{"compound": "CuSb2Sm", "space_group": "P4/nmm", "method": "r²SCAN", "shear modulus μ [GPa]": 31.9, "Young's modulus (Y) [GPa]": 83.8, "ν": 0.31, "crystal density [g/cm^3]": 8.08, "bulk modulus B [GPa]": 73.7, "universal anisotropy index A^U": 0.67}
{"compound": "Fe3Mg2Ni9P7", "space_group": "P-6", "method": "r²SCAN", "shear modulus μ [GPa]": 61, "Young's modulus (Y) [GPa]": 163}
{"compound": "FGdO47Si23", "space_group": "P1", "method": "r²SCAN", "shear modulus μ [GPa]": 40, "Young's modulus (Y) [GPa]": 89}
{"compound": "C40 niobium disilicide", "method": "r²SCAN", "shear modulus μ [GPa]": 152, "Young's modulus (Y) [GPa]": 358, "expt.": "shear modulus = 153.2 GPa (single crystal, resonant ultrasound spectroscopy), Young's modulus = 362 GPa"}
{"compound": "Al3AuGe2Mg3", "space_group": "P-62m", "method": "r²SCAN", "shear modulus μ [GPa]": 47.4, "Young's modulus (Y) [GPa]": 120, "ν": 0.26, "crystal density [g/cm^3]": 5.11, "bulk modulus B [GPa]": 83.2, "universal anisotropy index A^U": 0.25}
{"compound": "CaN2Ti", "space_group": "Pmmn", "method": "r²SCAN", "shear modulus μ [GPa]": 59, "Young's modulus (Y) [GPa]": 153}
{"compound": "Al2Ba2MgSb4", "space_group": "C2/m", "method": "r²SCAN+rVV10", "shear modulus μ [GPa]": 21.9, "Young's modulus (Y) [GPa]": 55.3, "ν": 0.26, "crystal density [g/cm^3]": 5.04, "bulk modulus B [GPa]": 37.9, "universal anisotropy index A^U": 0.72}
{"compound": "Si11Sr8", "space_group": "Imm2", "method": "r²SCAN", "shear modulus μ [GPa]": 34.5, "Young's modulus (Y) [GPa]": 83.7, "ν": 0.21, "crystal density [g/cm^3]": 3.42, "bulk modulus B [GPa]": 48.9, "universal anisotropy index A^U": 0.11}
{"compound": "V6ZnGa2", "space_group": "P-1", "method": "r²SCAN", "shear modulus μ [GPa]": 68.5, "Young's modulus (Y) [GPa]": 173, "ν": 0.26, "crystal density [g/cm^3]": 6.77, "bulk modulus B [GPa]": 118, "universal anisotropy index A^U": 1.1}
{"compound": "AlVW2", "space_group": "Ama2", "method": "r²SCAN", "shear modulus μ [GPa]": 129, "Young's modulus (Y) [GPa]": 328, "ν": 0.27, "crystal density [g/cm^3]": 12.5, "bulk modulus B [GPa]": 237, "universal anisotropy index A^U": 0.28}
{"compound": "Y4IrAl3", "space_group": "Pmm2", "method": "r²SCAN", "shear modulus μ [GPa]": 32.2, "Young's modulus (Y) [GPa]": 83.7, "ν": 0.30, "crystal density [g/cm^3]": 5.44, "bulk modulus B [GPa]": 67.4, "universal anisotropy index A^U": 1.5}
{"compound": "CaCoGe2Pd", "space_group": "I-4m2", "method": "r²SCAN", "shear modulus μ [GPa]": 48.7, "Young's modulus (Y) [GPa]": 124, "ν": 0.28, "crystal density [g/cm^3]": 6.59, "bulk modulus B [GPa]": 92.7, "universal anisotropy index A^U": 0.10}
{"compound": "Ni2Pd", "space_group": "I4/mmm", "method": "r²SCAN", "shear modulus μ [GPa]": 81.0, "Young's modulus (Y) [GPa]": 214, "ν": 0.32, "crystal density [g/cm^3]": 10.2, "bulk modulus B [GPa]": 201, "universal anisotropy index A^U": 1.2}
{"compound": "CuLu7O32Y8", "space_group": "P1", "method": "r²SCAN", "shear modulus μ [GPa]": 62, "Young's modulus (Y) [GPa]": 164}
{"compound": "BiTaO4", "space_group": "P-1", "method": "r²SCAN", "shear modulus μ [GPa]": 58.6, "Young's modulus (Y) [GPa]": 148, "ν": 0.26, "crystal density [g/cm^3]": 9.23, "bulk modulus B [GPa]": 101, "universal anisotropy index A^U": 0.58, "expt.": "BiTaO4 (phase not stated): density = 9.149 g/cm³ (from XRD lattice parameters)"}
{"compound": "Cd3GaSr2", "space_group": "Cm", "method": "r²SCAN", "shear modulus μ [GPa]": 22, "Young's modulus (Y) [GPa]": 55}
{"compound": "F6MgRu", "space_group": "R-3", "method": "r²SCAN", "shear modulus μ [GPa]": 30, "Young's modulus (Y) [GPa]": 67}
{"compound": "CuIrMgZn", "space_group": "Pmmm", "method": "r²SCAN", "shear modulus μ [GPa]": 66.9, "Young's modulus (Y) [GPa]": 175, "ν": 0.30, "crystal density [g/cm^3]": 10.4, "bulk modulus B [GPa]": 149, "universal anisotropy index A^U": 1.2}
{"compound": "BiLi5O5", "space_group": "C2/m", "method": "r²SCAN", "shear modulus μ [GPa]": 57.1, "Young's modulus (Y) [GPa]": 141, "ν": 0.24, "crystal density [g/cm^3]": 4.65, "bulk modulus B [GPa]": 87.6, "universal anisotropy index A^U": 0.53}
{"compound": "Ag3AsF12", "space_group": "P-1", "method": "r²SCAN", "shear modulus μ [GPa]": 10.6, "Young's modulus (Y) [GPa]": 27.4, "ν": 0.29, "crystal density [g/cm^3]": 4.61, "bulk modulus B [GPa]": 19.1, "universal anisotropy index A^U": 5.1}
{"compound": "B-Ta2O5", "space_group": "C2/c", "system": "no spin", "method": "r²SCAN+rVV10", "shear modulus μ [GPa]": 78.6, "Young's modulus (Y) [GPa]": 199, "expt.": "Ta2O5 (amorphous): Young's modulus = 140 GPa (500 nm thick deposited film, nanoindentation); Ta2O5 (phase not stated): shear modulus = 58 GPa (effective C44 of textured sputtered film, surface acoustic waves)"}
{"compound": "Al3N3Ti4Y2", "space_group": "C2/c", "method": "r²SCAN", "shear modulus μ [GPa]": 104, "Young's modulus (Y) [GPa]": 250, "ν": 0.20, "crystal density [g/cm^3]": 4.59, "bulk modulus B [GPa]": 139, "universal anisotropy index A^U": 0.05}
{"compound": "Ga2GeS24V12", "space_group": "Imm2", "method": "r²SCAN", "shear modulus μ [GPa]": 48.6, "Young's modulus (Y) [GPa]": 119, "ν": 0.22, "crystal density [g/cm^3]": 3.83, "bulk modulus B [GPa]": 71.7, "universal anisotropy index A^U": 0.12}
{"compound": "FeGeV2", "space_group": "Ama2", "method": "r²SCAN", "shear modulus μ [GPa]": 101, "Young's modulus (Y) [GPa]": 254, "ν": 0.25, "crystal density [g/cm^3]": 7.52, "bulk modulus B [GPa]": 172, "universal anisotropy index A^U": 0.25}